DFT results

Within r²SCAN+U+rVV10, Mn3WO6 (R3) is found to have a mass density of 6.48 g cm⁻³ and a formation energy ΔEcp relative to the most competing phases of 11 meV/atom.
PbGa2Te4 (Cccm) was studied in HSE, where its mass density equals 6.273 g cm⁻³, its mean nearest-neighbor separation equals 2.743 Å, its unit-cell parameter a equals 6.761 Å, its cell parameter along the b axis equals 11.56 Å, its unit cell dimension c equals 11.62 Å and its mean distance between the lead site and the 8 closest atoms equals 3.437 Å.
Y3O3TeCl (R3m) was studied in r²SCAN+rVV10, where its mass density equals 5.23 g cm⁻³, its formation energy ΔEcp relative to the most competing phases equals 60 meV/atom and its cohesion energy equals 6.50 eV per atom.
Within r²SCAN, Zr3TiMn8 (P3m1) is found to have a mass density of 6.56 g cm⁻³, a cohesion energy of 4.12 eV per atom and an electronic density of states at the Fermi level N(EF) of 0.52 per eV per atom.
Within r²SCAN, LuBi3O6 (R-3) is found to have a mass density of 9.23 g cm⁻³, a formation energy ΔEcp relative to the most competing phases of 38 meV/atom and a cohesion energy of 4.71 eV per atom.
Within r²SCAN, BaNi4F12 (I4/mmm) is found to have a mass density of 4.23 g cm⁻³ and a cohesion energy of 4.25 eV per atom.
RuIrTeO6 (P2_1) was studied in r²SCAN+rVV10, where its mass density equals 8.18 g cm⁻³, its formation energy ΔEcp relative to the most competing phases equals 38 meV/atom, its cohesion energy equals 4.85 eV per atom and its electronic density of states at the Fermi level N(EF) equals 0.15 per eV per atom.
Within r²SCAN+rVV10, amorphous O0.7143P0.2857 (remark: a learned potential made the glass) is found to have a ρ of 2.47 g cm⁻³.
Within a learned potential, amorphous Si0.78Al0.22O1.89 is found to have a ρ of 2.263 g cm⁻³, an atomic density of 67.823 atoms/nm³ and a coordination number averaged over all cations of 4.013.
HgGeS (P2_1/m) was studied in r²SCAN+rVV10, where its mass density equals 6.97 g cm⁻³, its formation energy ΔEcp relative to the most competing phases equals 78 meV/atom and its cohesion energy equals 2.73 eV per atom.
RbCu2I2Br (Imm2) was studied in r²SCAN+rVV10, where its mass density equals 4.84 g cm⁻³, its formation energy ΔEcp relative to the most competing phases equals 62 meV/atom and its cohesion energy equals 2.98 eV per atom.
Within r²SCAN, MnCo2NiAl4 (R-3m) is found to have a mass density of 5.77 g cm⁻³, a formation energy ΔEcp relative to the most competing phases of 58 meV/atom, a cohesion energy of 4.43 eV per atom and an electronic density of states at the Fermi level N(EF) of 0.26 per eV per atom.
Within r²SCAN, K2Nb5O9 (P4/mmm) is found to have a mass density of 5.52 g cm⁻³, a formation energy ΔEcp relative to the most competing phases of 12 meV/atom, a cohesion energy of 6.28 eV per atom and an electronic density of states at the Fermi level N(EF) of 0.23 per eV per atom.
ScCl3 (R-3) was studied in r²SCAN+D3(BJ), where its mass density equals 2.441 g cm⁻³, its mean nearest-neighbor separation equals 2.487 Å, its unit-cell parameter a equals 6.355 Å, its unit cell dimension c equals 17.66 Å and its average distance between Cl and its 2 nearest neighbours equals 2.487 Å. When it is measured, the density is 2.39 g/cm³ (D0_5 type) and a = 6.378, c = 17.79 Å (293 K, diffraction).
BaZrSnO5 (Imm2) was studied in r²SCAN, where its mass density equals 6.26 g cm⁻³, its formation energy ΔEcp relative to the most competing phases equals 51 meV/atom and its cohesion energy equals 6.06 eV per atom.
PrZrN2 (R-3m) was studied in r²SCAN, where its mass density equals 7.50 g cm⁻³, its formation energy ΔEcp relative to the most competing phases equals -9 meV/atom and its electronic density of states at the Fermi level N(EF) equals 0.25 per eV per atom.
Within r²SCAN, Mn2PdGa (I4/mmm) is found to have a mass density of 8.33 g cm⁻³, a formation energy ΔEcp relative to the most competing phases of 61 meV/atom, a cohesion energy of 3.69 eV per atom and an electronic density of states at the Fermi level N(EF) of 0.43 per eV per atom.
Na4SnS4 (P-42_1c) was studied in r²SCAN+rVV10, where its mass density equals 2.69 g cm⁻³, its formation energy ΔEcp relative to the most competing phases equals -26 meV/atom and its cohesion energy equals 3.41 eV per atom. As measured, Na4SnS4 (P-421c) has a density of 2.637 g/cm³ (tetragonal, calculated from X-ray cell).
Na5B6C6 (P-31m) was studied in r²SCAN, where its mass density equals 2.48 g cm⁻³, its formation energy ΔEcp relative to the most competing phases equals 62 meV/atom, its cohesion energy equals 5.28 eV per atom and its electronic density of states at the Fermi level N(EF) equals 0.18 per eV per atom.
Within r²SCAN, CaLa8Ru4 (C2/m) is found to have a mass density of 6.14 g cm⁻³.
Within r²SCAN, BaSr2O3 (P-3m1) is found to have a mass density of 5.40 g cm⁻³, a formation energy ΔEcp relative to the most competing phases of 20 meV/atom and a cohesion energy of 5.24 eV per atom.
Sr2Sb2O2S3 (C2/m) was studied in HSE, where its mass density equals 4.588 g cm⁻³, its mean nearest-neighbor separation equals 2.317 Å, its unit-cell parameter a equals 13.02 Å, its cell parameter along the b axis equals 3.895 Å, its unit cell dimension c equals 9.518 Å and its conventional unit cell angle β equals 124.9 degrees.
Within r²SCAN, Sr2PdPtP2 (Pc) is found to have a mass density of 6.915 g cm⁻³, a mean nearest-neighbor separation of 2.657 Å, a unit-cell parameter a of 5.992 Å, a cell parameter along the b axis of 5.993 Å, a unit cell dimension c of 7.799 Å and a conventional unit cell angle β of 112.5 degrees.
K3LaTe2O9 (P6_3/mmc) was studied in r²SCAN, where its mass density equals 4.51 g cm⁻³, its formation energy ΔEcp relative to the most competing phases equals -29 meV/atom and its cohesion energy equals 4.38 eV per atom.
Within r²SCAN+rVV10, amorphous Sb16Te76Se8 (remark: a learned potential made the glass) is found to have a ρ of 5.808 g cm⁻³, an E of 20.2 GPa, an average coordination number Z of 2.49, a mean bond length ⟨d⟩ of 2.861 Å and a ΔE_form of 0.0546 eV per atom.
Within r²SCAN, V9Fe4B2 (Cmmm) is found to have a mass density of 6.62 g cm⁻³, a formation energy ΔEcp relative to the most competing phases of 51 meV/atom, a cohesion energy of 5.15 eV per atom and an electronic density of states at the Fermi level N(EF) of 0.57 per eV per atom.
Within r²SCAN, V2GaSn (P-6m2) is found to have a mass density of 6.33 g cm⁻³, a formation energy ΔEcp relative to the most competing phases of 165 meV/atom, a cohesion energy of 3.91 eV per atom and an electronic density of states at the Fermi level N(EF) of 0.61 per eV per atom.
Sr2Co(BO3)2 (C2/m) was studied in r²SCAN, where its mass density equals 4.66 g cm⁻³, its formation energy ΔEcp relative to the most competing phases equals 20 meV/atom and its cohesion energy equals 6.11 eV per atom.
amorphous Si35In12Te53 was studied in r²SCAN+rVV10 (remark: a learned potential made the glass), where its ρ equals 4.56 g cm⁻³.
Within r²SCAN+rVV10, CuSnO3 (P-1) is found to have a mass density of 6.67 g cm⁻³, a formation energy ΔEcp relative to the most competing phases of 123 meV/atom and a cohesion energy of 4.60 eV per atom.
Within r²SCAN, Ti7TcO8(SO4)8 (P1) is found to have a mass density of 2.99 g cm⁻³, a formation energy ΔEcp relative to the most competing phases of -1 meV/atom and a cohesion energy of 5.27 eV per atom.
NbNOF6 (P-1) was studied in r²SCAN+rVV10, where its mass density equals 3.31 g cm⁻³ and its cohesion energy equals 4.67 eV per atom.